First-principles data

r2SCAN gives Pt₃Cu₃Al₂ in Pmmm a formation enthalpy of -0.62 eV per atom.
r²SCAN+rVV10 predicts that CsPH₂ in Imm2 has a P–H nearest-neighbor distance of 1.43 Å and a Cs–H nearest-neighbor distance of 3.10 Å.
DD-RSH-CAM predicts that a v(Te) center in BiSb₃Te₆ in P2₁/m (2e site (0.57, 0.25, 0.89)) (remark: further charges may be stable) has a (0/+2) charge transition level above the VBM of 0.33 eV and a (0/+2) charge transition level below the CBM of 0.19 eV.
r2SCAN gives TiSi in Cmcm a shear modulus of 99 GPa and a Young's modulus of 244 GPa. Measurements on TiSi (Pnma) find a Young's modulus of 264 GPa (polycrystal, nanoindentation at 50 mN).
BLYP gives a (001) film of La3RhSe2 (about 9 Å thick (on the ordered crystal's own axes)) a workfunction of 2.47 eV.
r2SCAN predicts that FrRbLuInI₆ in F4̄3m has a relative permittivity εr (electronic contribution, averaged over directions) of 3.853, a static refractive index n(0) averaged over directions of 1.963 and a linear birefringence (e-ray index minus o-ray index) of 0.000.
r2SCAN gives Ti₅WCo₄ in P4/mmm a C11 of 258 GPa, a C12 of 130 GPa, a C13 of 114 GPa, a C33 of 263 GPa, a C44 of 83.9 GPa and a C66 of 83.3 GPa.
PBEsol+DMFT predicts that MnNi5 in P-62m (-2.25% biaxial strain in the (0001) plane, other dimensions held) has a largest lasting magnetic moment of any d shell in the paramagnetic regime of 3.188 μB and a highest instantaneous on-site magnetic moment of the d electrons of 3.431 μB.
LDA gives IrSe₂ in Pnma a formation enthalpy of -0.38 eV per atom.
r2SCAN predicts that VPd₃Au₁₂ in P4/mmm has a number of 3d electrons per vanadium atom in filled states of 3.8, a V 3d-band center vs. EF (occupied states) of -1.35 eV, a number of 4d electrons per palladium atom in filled states of 9.5, a Pd 4d-band center vs. EF (occupied states) of -2.02 eV, a number of 5d electrons per gold atom in filled states of 9.7 and an Au 5d-band center vs. EF (occupied states) of -4.30 eV.
r²SCAN+rVV10 predicts that RbTl₂NpCl₆ in R3 has an E_hull of 67 meV atom⁻¹, a crystal binding energy relative to isolated atoms of 3.74 eV per atom, a ρ_calc of 4.62 g/cc and a ΔHf (incl. SOC) of -1.849 eV per atom.
r2SCAN gives CsRbTe in P4/nmm ((001) in-plane biaxial strain of +3%) a cell parameter a of 6.372 Å, a lattice constant c of 8.542 Å, a ρ_calc of 3.313 g/cc, a ⟨dNN⟩ of 3.814 Å, a shortest Rb–X distance (X in the first shell) of 3.768 Å and a longest Rb bond length in the first coordination shell of 3.768 Å.
PBEsol predicts that a (112̄0) slab of RuCo₃ in P6̄m2 (3.8 Å thick layer) has a ⟨dNN⟩ of 2.344 Å, a film thickness (nucleus to nucleus) of 2.453 Å and a shortest interatomic distance of 2.288 Å.
EAM (force field) gives L12 Au₃Cu ((110) biaxial strain, ε∥ = +2%, ε⊥ = 0) an E_strained − E_unstrained of 14.71 meV atom⁻¹ and an average in-plane stress (σxx + σyy)/2 (tensile > 0) of 6.942 GPa.
r2SCAN predicts that Bi₂CdO₆ in P321 has a number of 6s electrons per bismuth atom in filled states of 1.0, a centroid of the occupied Bi 6s PDOS (E_VBM = 0) of -8.63 eV, a number of 6p electrons per bismuth atom in filled states of 1.1, a centroid of the occupied Bi 6p PDOS (E_VBM = 0) of -3.59 eV, a number of 4d electrons per cadmium atom in filled states of 9.9 and a centroid of the occupied Cd 4d PDOS (E_VBM = 0) of -5.68 eV.
r2SCAN predicts that CaF₂ in P4₂/mnm has a number of 2p electrons per fluorine atom in filled states of 5.8 and a centroid of the occupied F 2p PDOS (E_VBM = 0) of -0.86 eV.
r2SCAN predicts that Mn₃Nb₈O₁₆ in Cm has a maximum local moment m_max of 4.19 μB, a saturation magnetization of 0.00 T, an absolute DOS spin polarization at EF of 0.00 % and an energy advantage of parallel spin alignment over the best alternative arrangement of -12 meV per magnetic atom.
r2SCAN gives Ca₂CuGe₂ in C2/m (uniaxially strained by +0.5% along [100]) a cell parameter a of 10.62 Å, a b of 4.347 Å, a lattice constant c of 10.55 Å, a ρ_calc of 4.500 g/cc, a ⟨dNN⟩ of 2.732 Å and a shortest Ge–X distance (X in the first shell) of 2.503 Å.
r²SCAN with HSE06 band edges gives a N(O) center in Pb₃ZrTi₂O₉ in Pmm2 (1c (0.5, 0, 0.65)) a zero-phonon line (ZPL) for electron capture at q = 0 of 2.70 eV, a Franck–Condon relaxation energy on electron trapping by the 0 charge state of 0.83 eV, an average phonon energy ⟨ħω⟩ for electron trapping at a defect of charge 0 of 58 meV, a lower limit on the Huang–Rhys factor for electron capture by a center of charge 0 of 14.3, a classical barrier for nonradiative electron capture in the 0 charge state of 1.05 eV and an emission peak energy for radiative electron capture in charge state 0 of 1.86 eV.
PET-OMat-S (machine-learned potential) predicts that LuScN2 in P3m1 has a wavenumber of the lowest-lying optical phonon at the Brillouin zone centre (negative if imaginary) of 62.33 cm⁻¹.
HSE06 predicts that Mg₂SnSiP₄ in I4̄ has a wavenumber of the lowest-lying optical phonon at the Brillouin zone centre (negative if imaginary) of 110.7 cm⁻¹.
r2SCAN gives YbPuO₄ in R3̄m a mean atomic volume of 12.3 Å³/atom.
r2SCAN gives As in place of Si at the interface of HfSi2(010) on Si(001) (1.69×10¹⁴ per cm²) (remark: an idealized interface; this method failed its lab check) an n-type Schottky barrier height of 0.10 eV and a φB,p of 0.68 eV.
r2SCAN predicts that Hf₂Rh₅Ge in Pbam has an interband ε2 at 0.5 eV of 41, an interband ε2 at 0.75 eV of 24, an interband ε2 at 1 eV of 27, an interband ε2 at 1.25 eV of 23, an interband ε2 at 1.5 eV of 22 and an interband ε2 at 2 eV of 27.
r²SCAN+rVV10 gives Sm2(Se2O5)2(SeO3) in P21/c an effective mass of holes at 4° to the a-axis of 5.1 m_e, a mh* (∥ b) of 5.5 m_e and a hole effective mass at 4° from the c* axis of 12 m_e.
r2SCAN predicts that NiPd₃Sn₂ in Ibam has a lightness in the CIE L*a*b* color space of 81, a CIELAB red-green coordinate a* of -2, a CIELAB b* of 8 and a chroma in the CIE L*a*b* colour space of 8.
r²SCAN+U predicts that Ca₃Mo₂Si₃O₁₂ in Ia3̄d has a formation enthalpy of -3.04 eV per atom.
HSE06 with spin-orbit coupling predicts that Hg₂PoTe in P2/m has a HSE06+SOC band gap of 0.04 eV, an E_inv (HSE06, negative for inverted bands) of 0.29 eV and a topological gap (HSE06) of 0.00 eV.
HSE06 with spin-orbit coupling where it matters, averaged at 300 K, over all directions gives In2WN4 in I-42d an average effective mass of holes with the HSE06 hybrid functional of 2.05 m_e.
r2SCAN gives Mg₂BeCdS₄ in R3m (remark: without LO-TO splitting) a maximum zone-center phonon frequency (no LO-TO splitting) of 628 cm⁻¹.
r2SCAN gives AgBO2 in I-42d (at 300 K) a lattice thermal conductivity of 8.3 W/mK, a kL (no isotope scattering) of 8.4 W/mK, a lattice thermal conductivity at a grain size of 100 nm of 6.0 W/mK, a phonon thermal diffusivity of 2.8 mm²/s, a heat capacity at constant volume (Cv) of 2.98 MJ/(m³ K) and a heat-capacity-weighted phonon–phonon linewidth in per cent of frequency of 2.0.
r2SCAN gives Zn3(BO3)(PO4) in P-6 a B–O nearest-neighbor distance of 1.37 Å, a P–O nearest-neighbor distance of 1.53 Å and a Zn–O nearest-neighbor distance of 1.91 Å.